| Formula | Symmetry | Case | Theory | Computed E_gap [eV] | experiment |
|---|---|---|---|---|---|
| fluorite cadmium difluoride | Fm-3m | pressurized to 5 GPa | GLLB-SC | 6.3 | CdF2 (Fm-3m) at ambient pressure: band gap 8.0 eV (approximate) |
| Janus SnSeS | - | - | GW (G0W0 from r²SCAN) | 1.8 | SnSeS (alloy, P-3m1): band gap 1.59 eV (nanostructure, diffuse reflectance) |